{"compound": "tetragonal HfZr2Ga", "space_group": "No. 123", "method": "r2SCAN", "interband ε2 (3 eV)": 15, "interband ε2 (5 eV)": 7.8}
{"compound": "γ′-Ni3Ga", "method": "r2SCAN", "interband ε2 (3 eV)": 9.0, "interband ε2 (5 eV)": 7.2}
{"compound": "amorphous Sc2O3", "system": "point defect Zr_Sc, avg. over sites", "method": "HSE06", "remark": "this method failed its lab check; a learned potential made the glass", "transition level above valence band (+1/0) [eV]": 4.76, "transition level below conduction band (+1/0) [eV]": 0.72, "transition level above valence band (0/-1) [eV]": 5.05, "transition level below conduction band (0/-1) [eV]": 0.43}
{"compound": "amorphous Hf31Ti28Al23Y18 oxide", "method": "r2SCAN with HSE06's shift", "remark": "a learned potential made the glass", "calculated Tauc gap [eV]": 4.463, "refractive index at 633 nm": 2.060}
{"compound": "cubic TiMn", "space_group": "No. 221", "system": "point defect H_i", "method": "r2SCAN", "binding energy of one added H atom [eV]": 0.38, "volume that one added H atom takes up [Å³]": 1.0, "change of the cell's net moment with one H atom added [μB]": -1.07, "net moment lost on adding one H atom [μB]": 1.07}
{"compound": "trigonal Sr2VO3", "space_group": "No. 164", "method": "HSE12s", "remark": "not the ground state", "largest spin moment on one atom [μB]": 2.491}
{"compound": "tetragonal LaTiPd6", "space_group": "No. 123", "method": "r2SCAN", "electrons per atom (filled shells, La 5d)": 2.3, "band centre from the Fermi level (filled shells, La 5d) [eV]": -3.08, "electrons per atom (filled shells, La 4f)": 0.3, "band centre from the Fermi level (filled shells, La 4f) [eV]": -2.69, "electrons per atom (filled shells, Ti 3d)": 2.6, "band centre from the Fermi level (filled shells, Ti 3d) [eV]": -2.67}
{"compound": "orthorhombic LaFeAl4(001)", "space_group": "No. 51", "system": "thickness t = 13.8 Å", "method": "PBEsol", "density of states within about 0.2 eV of the Fermi level [states/eV per atom]": 0.683}
{"compound": "trigonal NbV3C2As2", "space_group": "No. 156", "method": "r2SCAN", "volume [Å³/atom]": 12}
{"compound": "monoclinic Ag5AsO6", "space_group": "No. 12", "method": "r2SCAN", "net magnetic moment [μB/atom]": 0.0}
{"compound": "orthorhombic HfZr2N4", "space_group": "No. 63", "method": "r2SCAN", "shear modulus [GPa]": 119, "Young's modulus [GPa]": 305}
{"compound": "monoclinic AuSCl3", "space_group": "No. 15", "method": "r2SCAN+rVV10", "calculated least direct gap [eV]": 0.94, "calculated band gap with spin-orbit coupling [eV]": 0.78}
{"compound": "orthorhombic TiRh8Sn2", "space_group": "No. 71", "method": "r2SCAN", "electrons per atom (filled shells, Sn 5p)": 2.5, "band centre from the Fermi level (filled shells, Sn 5p) [eV]": -3.72}
{"compound": "Ba3Ti3O8", "space_group": "P-1", "system": "neutral Ba vacancy, site 2i at 0.34 0.33 0.67, Ba-rich", "method": "r2SCAN+U", "formation energy [eV]": 3.5}
{"compound": "trigonal FrLu3F10", "space_group": "No. 156", "method": "r2SCAN", "electrons per atom (filled shells, Lu 5d)": 1.0, "band centre from the valence band top (filled shells, Lu 5d) [eV]": -2.90, "electrons per atom (filled shells, Lu 4f)": 14, "band centre from the valence band top (filled shells, Lu 4f) [eV]": -0.43, "electrons per atom (filled shells, F 2p)": 5.6, "band centre from the valence band top (filled shells, F 2p) [eV]": -2.15}
{"compound": "Pm-3m BaMoO3(100) on C2/c Ba2ZnO3(001)", "method": "r2SCAN+rVV10", "shortest distance across [Å]": 1.93}
{"compound": "monoclinic (N2H6)Br2·2H2O", "space_group": "No. 14", "method": "HSE06", "calculated band gap [eV]": 5.8}
{"compound": "rhombohedral Mn2FeMoO6", "space_group": "No. 146", "system": "point defect P_O (site 1 of 2), on 1 of 24 sublattice sites", "method": "PBEsol", "remark": "doubtful", "density of states within about 0.4 eV of the Fermi level [states/eV per atom]": 0.570, "spin polarisation near the Fermi level [%]": -36.81, "net spin moment of the cell [μB]": 37.94, "largest spin moment on one atom [μB]": 3.515}
{"compound": "tetragonal Sc2Ir5AlB2", "space_group": "No. 127", "method": "r2SCAN", "shear modulus [GPa]": 140, "Young's modulus [GPa]": 354}
{"compound": "trigonal Cs3NaMn2Cl9", "space_group": "No. 164", "method": "r2SCAN+U+rVV10", "calculated band gap [eV]": 0.0}
{"compound": "orthorhombic BaPdIn2", "space_group": "No. 63", "method": "r2SCAN", "shear modulus [GPa]": 21.5, "Young's modulus [GPa]": 55.6, "Poisson ratio": 0.29, "density [g/cm³]": 7.19, "hydrostatic bulk modulus [GPa]": 40.8, "universal anisotropy index": 0.99}
{"compound": "spinel CdRh2O4", "system": "T = 300 K", "method": "r2SCAN", "frequency below which heat is carried in 100 nm grains (50%) [cm-1]": 125, "frequency below which heat is carried in 100 nm grains (90%) [cm-1]": 264}
{"compound": "orthorhombic Ba5Al2S8", "space_group": "No. 64", "method": "r2SCAN+rVV10 shifted to the HSE06 gap", "refractive index at 589 nm (along a)": 2.27, "refractive index at 589 nm (along b)": 2.25, "refractive index at 589 nm (along c)": 2.27}
{"compound": "cubic Zr3Pd4Sb4", "space_group": "No. 215", "method": "HSE06 with spin-orbit coupling", "excess of the least direct gap over the band gap by HSE06 with spin-orbit coupling [eV]": 0.33, "narrowing of HSE06's band gap by spin-orbit coupling [eV]": -0.01}
{"compound": "hexagonal ordered W0.5Mo0.5Se2", "space_group": "No. 187", "method": "HSE06+D3", "calculated least direct gap [eV]": 1.86, "calculated band gap with spin-orbit coupling [eV]": 1.06, "density [g/cm³]": 8.73, "energy above competing phases [meV/atom]": 2, "expt.": "W0.5Mo0.5Se2 (monolayer, P63/mmc): optical gap = 1.65 eV (monolayer, 12 K, photoluminescence); W0.5Mo0.5Se2 (alloy, P63/mmc): smallest direct gap = 1.6 eV (80 K, reflectance)"}
{"compound": "rutile MoO2", "space_group": "P42/mnm", "method": "r2SCAN+U", "highest mode slope [cm-1/GPa]": 5.8, "highest mode Gruneisen parameter": 2.43, "least Gruneisen parameter of modes from 50 cm-1": -4.6, "bulk modulus [GPa]": 242}
{"compound": "hexagonal AgAlO2", "space_group": "No. 194", "system": "point defect Va_O, at the chemical potentials of the host's decomposition phases", "method": "r2SCAN with HSE06 band edges", "remark": "further charges may be stable", "formation energy with Fermi level at valence band top (charge +2) [eV]": 1.26, "formation energy with Fermi level at valence band top (charge +1) [eV]": 2.48, "formation energy with Fermi level at valence band top (charge 0) [eV]": 4.16}
{"compound": "trigonal MgLaPt2Zn2", "space_group": "No. 164", "method": "HSE06", "calculated band gap [eV]": 0.0}
{"compound": "monoclinic CdSbS2Br", "space_group": "No. 12", "method": "r2SCAN", "hole density of states mass [m_e]": 2.5, "effective density of valence states at 300 K [per cm³]": 9.8e+19, "distance to the next valence band [eV]": 0.22}
{"compound": "InAs(110)–Y5Ge3 interface", "method": "r2SCAN", "interface energy [J/m²]": -1.10}
{"compound": "Hf6IrTe2", "space_group": "P-62m", "method": "r2SCAN", "calculated band gap [eV]": 0.0}
{"compound": "Gd2OS2", "space_group": "P21/c", "system": "at 300 K", "method": "r2SCAN", "lattice thermal conductivity [W/(m K)]": 3.5, "isotopically pure lattice thermal conductivity [W/(m K)]": 3.6, "lattice thermal conductivity in 100 nm grains [W/(m K)]": 2.4, "lattice thermal diffusivity [mm²/s]": 1.9, "isochoric heat capacity [MJ/(m³ K)]": 1.86, "heat capacity weighted anharmonic linewidth percent of frequency": 1.6}